We ran r2SCAN meta-GGA on Ag2HgZnF6 in P21/c and found that its volume is 13.9 Å³/atom.
We ran r2SCAN meta-GGA on Pd8GeP2 in C2/m and found that its volume is 14.6 Å³/atom.
We ran r2SCAN meta-GGA on orthorhombic Cu3PdSr4 in Pmm2 and found that its volume is 28.1 Å³/atom.
We ran r2SCAN meta-GGA on rhombohedral CdPb4STe4 in R3m and found that its volume is 31.7 Å³/atom.
When rhombohedral MgO2Ti in R-3m is calculated with r2SCAN meta-GGA, the volume is 9.5 Å³/atom.
We ran SevenNet-0 (machine-learned potential) on hexagonal InNi3 in P6_3/mmc and found that its volume is 13.1 Å³/atom.
We ran r2SCAN meta-GGA on D019 Ga3Pu and found that its volume is 19.5 Å³/atom.
When CsLaGeSe4 in P21 is calculated with r2SCAN+rVV10, the volume is 31.9 Å³/atom.
We ran BLYP on Rb2PbZnF6 in Fm-3m (at 5 GPa) and found that its volume is 17.4 Å³/atom.
We ran r2SCAN meta-GGA on orthorhombic Mn2P3Ru in Pnma and found that its volume is 12.9 Å³/atom.
When tetragonal CaGe6Rh4 in I-42m is calculated with r2SCAN meta-GGA, the volume is 17.5 Å³/atom.
When B3LaO6 (C2/c) is measured, the volume is 10.53 Å³/atom (diffraction). We ran HSE06 hybrid DFT on monoclinic B3LaO6 in Cc and found that its volume is 8.7 Å³/atom.